Computed values

| Crystal | Space group | System | Method | Remark | Result | expt. |
|---|---|---|---|---|---|---|
| In2MgSe4 | R-3m | - | r2SCAN+rVV10 | - | phonon entropy at 50 K 40.6 J/(mol K); phonon entropy at 100 K 104.3 J/(mol K); phonon entropy at 200 K 201.6 J/(mol K); phonon entropy at 298 K 266.7 J/(mol K); phonon entropy at 600 K 385.0 J/(mol K); phonon entropy at 1000 K 473.9 J/(mol K) | - |
| NiV6P | Pm-3 | - | PBEsol+DMFT | - | γel 53.032 mJ/(mol K²) | - |
| V2Ti3Si3 | P63/mcm | - | PBEsol, quasi-harmonic to first order, at constant pressure, with the electrons' part, if any | - | constant-pressure heat capacity at room temperature calculated with PBEsol 176.8 J/(mol K) | - |
| Os5Tb12C15 | P-62m | - | r²SCAN | - | energy above the ground-state hull 0.0 meV atom⁻¹; N(EF) 0.52 per eV per atom; bare Sommerfeld coefficient 39.7 mJ/(mol K²); calculated density 9.95 g/cm³; net magnetic moment excluding 4f moments 1.36 μB per formula unit; ΔHf (incl. SOC) -0.488 eV atom⁻¹ | - |
| Pd2Co5 | C2/m | - | PBEsol+DMFT | - | γel 178.29 mJ/(mol K²) | - |
| YMnAlS4 | Imma | - | r²SCAN | - | heat capacity at constant volume (50 K) 36.4 J/(mol K); heat capacity at constant volume (100 K) 89.6 J/(mol K); heat capacity at constant volume (200 K) 140.0 J/(mol K); heat capacity at constant volume (298 K) 157.5 J/(mol K); heat capacity at constant volume (600 K) 170.1 J/(mol K); heat capacity at constant volume (1000 K) 172.9 J/(mol K) | - |
| Zn3Pd12As | P4/mmm | - | r²SCAN | - | energy above the ground-state hull 80 meV atom⁻¹; cohesive energy Ec 3.82 eV atom⁻¹; N(EF) 0.88 per eV per atom; bare Sommerfeld coefficient 33.3 mJ/(mol K²); calculated density 10.96 g/cm³ | - |
| MnZrMg14 | Amm2 | - | r²SCAN | - | energy above the ground-state hull 52 meV atom⁻¹; cohesive energy Ec 2.02 eV atom⁻¹; N(EF) 0.40 per eV per atom; bare Sommerfeld coefficient 15.0 mJ/(mol K²); calculated density 2.29 g/cm³ | - |
| SbBO3 | P21/c | - | r2SCAN+rVV10 | - | heat capacity at constant volume (50 K) 17.5 J/(mol K); heat capacity at constant volume (100 K) 39.0 J/(mol K); heat capacity at constant volume (200 K) 65.0 J/(mol K); heat capacity at constant volume (298 K) 81.5 J/(mol K); heat capacity at constant volume (600 K) 106.5 J/(mol K); heat capacity at constant volume (1000 K) 117.0 J/(mol K) | - |
| Ir3Ti | P63/mmc | - | PBEsol+DMFT | - | γel 7.984 mJ/(mol K²) | - |
| hexagonal NbSi2 | - | - | PBEsol with the coupling to phonons | - | linear specific heat coefficient 3.48 mJ/(mol K²) | Sommerfeld coefficient 3.45 mJ/(mol K²) (low-temperature specific heat) |
| Mg2LaGeN | Cmcm | - | r²SCAN | - | energy above the ground-state hull 63 meV atom⁻¹; cohesive energy Ec 4.03 eV atom⁻¹; N(EF) 0.09 per eV per atom; bare Sommerfeld coefficient 1.05 mJ/(mol K²); calculated density 4.82 g/cm³ | - |
| Cs2KPa2O7 | I4/mmm | - | r²SCAN | - | energy above the ground-state hull 34 meV atom⁻¹; cohesive energy Ec 5.84 eV atom⁻¹; N(EF) 0.43 per eV per atom; bare Sommerfeld coefficient 12.2 mJ/(mol K²); calculated density 6.33 g/cm³; ΔHf (incl. SOC) -2.982 eV atom⁻¹ | - |
| AlRhIrTa | R3m | - | PBEsol+DMFT | - | γel 6.104 mJ/(mol K²) | - |
| V2Ta | Cmmm | [100] axis strained uniaxially by +0.8% | PBEsol+DMFT | - | γel 15.585 mJ/(mol K²) | - |
| GaIr2CaAs | P4/nmm | - | r²SCAN | - | energy above the ground-state hull 10 meV atom⁻¹; cohesive energy Ec 5.12 eV atom⁻¹; N(EF) 0.36 per eV per atom; bare Sommerfeld coefficient 4.20 mJ/(mol K²); calculated density 10.64 g/cm³; ΔHf (incl. SOC) -0.689 eV atom⁻¹ | - |
| Al4Ag3Sr2Si | P-4m2 | - | r²SCAN | - | energy above the ground-state hull 88 meV atom⁻¹; cohesive energy Ec 3.38 eV atom⁻¹; N(EF) 0.42 per eV per atom; bare Sommerfeld coefficient 9.9 mJ/(mol K²); calculated density 4.91 g/cm³ | - |
| CdCeNa2O4 | P2/m | - | r²SCAN | - | heat capacity at constant volume (50 K) 34.4 J/(mol K); heat capacity at constant volume (100 K) 89.6 J/(mol K); heat capacity at constant volume (200 K) 151.2 J/(mol K); heat capacity at constant volume (298 K) 173.6 J/(mol K); heat capacity at constant volume (600 K) 192.8 J/(mol K); heat capacity at constant volume (1000 K) 196.8 J/(mol K) | - |
| AlCrZrC | P-6m2 | (11-20) slab, film 4.6 angstroms in thickness | PBEsol+DMFT | - | γel 4.416 mJ/(mol K²) | - |
| Al3Ga4Ag | C2/m | - | r²SCAN | - | energy above the ground-state hull 106 meV atom⁻¹; cohesive energy Ec 3.03 eV atom⁻¹; N(EF) 0.33 per eV per atom; bare Sommerfeld coefficient 6.24 mJ/(mol K²); calculated density 5.65 g/cm³ | - |
| FeTaGe | Pnma | - | PBEsol+DMFT | - | γel 8.403 mJ/(mol K²) | - |
| CuFe2Ge2 | Pmma | - | PBEsol+DMFT at 600 K with a fixed double counting, paramagnetic | - | DMFT gap in the paramagnetic phase 0.0 eV; effective mass enhancement from dynamical mean-field theory 2.14; DMFT Sommerfeld coefficient Cel/T per formula unit 25.5 mJ/(mol K²); maximum instantaneous local moment along a single axis (DMFT) 1.98 μ_B; maximum persistent local moment μ_loc (one Cartesian component, paramagnetic DMFT) 1.03 μ_B | band gap 0 eV (a metal, no gap), Sommerfeld coefficient 25.2 mJ/(mol K²) (at a low temperature, from the heat capacity, on a polycrystal) |
| Cu2InGe | P21/m | - | r²SCAN | - | energy above the ground-state hull 66 meV atom⁻¹; cohesive energy Ec 3.48 eV atom⁻¹; N(EF) 0.30 per eV per atom; bare Sommerfeld coefficient 2.84 mJ/(mol K²); calculated density 7.90 g/cm³ | - |
| Bi2SrO6 | P-31m | - | PBEsol | - | min. optical phonon freq. at Γ (imag. as negative) 81.67 1/cm; mean coefficient of linear thermal expansion at room temperature 6.967 ppm/°C; mean Gruneisen parameter ⟨γ⟩ (300 K) 0.705; Cp(300 K) 183.06 J/(mol K); absolute entropy at 298.15 K 218.97 J/(mol K) | - |
| cubic Al3Ti | - | - | r²SCAN | - | mean coefficient of linear thermal expansion at room temperature 10.67 ppm/°C; mean Gruneisen parameter ⟨γ⟩ (300 K) 1.564; Cp(300 K) 89.96 J/(mol K); absolute entropy at 298.15 K 87.92 J/(mol K) | Al3Ti (γ, I4/mmm): standard entropy 94.6 J/(mol K) (298 K); Al3Ti (I4/mmm): linear thermal expansion coefficient 10.65 10⁻⁶/K (293 to 1143 K), heat capacity 98.38 J/(mol K) (298 K) |
| OsCu2Cl6 | R-3 | - | r2SCAN+rVV10 | - | energy above the ground-state hull 49 meV atom⁻¹; cohesive energy Ec 3.42 eV atom⁻¹; N(EF) 0.15 per eV per atom; bare Sommerfeld coefficient 3.24 mJ/(mol K²); calculated density 4.72 g/cm³; ΔHf (incl. SOC) -0.684 eV atom⁻¹ | - |
| Al9Ni3Gd | R32 | - | PBEsol+DMFT at 600 K with a fixed double counting | - | minimum of the magnetic-ion character at the VBM and at the CBM (DMFT, 0 if gapless or if the gap is set by a wide band) 0.00 %; electronic heat capacity coefficient by DMFT 6.07 mJ/(mol K²) | - |
| Sn2AlTi5 | I4/mcm | - | r²SCAN | - | energy above the ground-state hull 0.0 meV atom⁻¹; cohesive energy Ec 4.60 eV atom⁻¹; N(EF) 0.87 per eV per atom; bare Sommerfeld coefficient 16.32 mJ/(mol K²); calculated density 5.78 g/cm³; ΔHf (incl. SOC) -0.412 eV atom⁻¹ | - |
| Zr3NiRu2Ga3 | P-62m | - | r²SCAN | - | energy above the ground-state hull 35 meV atom⁻¹; cohesive energy Ec 5.43 eV atom⁻¹; N(EF) 0.63 per eV per atom; bare Sommerfeld coefficient 13.41 mJ/(mol K²); calculated density 8.36 g/cm³ | - |
| Gd2Hf2O7 | Fd-3m | - | r²SCAN | - | heat capacity at constant volume (50 K) 51 J/(mol K); heat capacity at constant volume (100 K) 108 J/(mol K); heat capacity at constant volume (200 K) 182 J/(mol K); heat capacity at constant volume (298 K) 220 J/(mol K); heat capacity at constant volume (600 K) 257 J/(mol K); heat capacity at constant volume (1000 K) 268 J/(mol K) | heat capacity 224.2 J/(mol K) (298.15 K, adiabatic calorimetry) |
| NiCoLa | P-6m2 | - | r²SCAN | - | energy above the ground-state hull 128 meV atom⁻¹; cohesive energy Ec 4.49 eV atom⁻¹; N(EF) 0.15 per eV per atom; bare Sommerfeld coefficient 1.05 mJ/(mol K²); calculated density 7.32 g/cm³ | - |
| amorphous Ge15S85 | - | - | r2SCAN+rVV10 | a learned potential made the glass | vibrational entropy (300 K) 3.80 k_B per atom; E_ZPE 43.3 meV atom⁻¹ | - |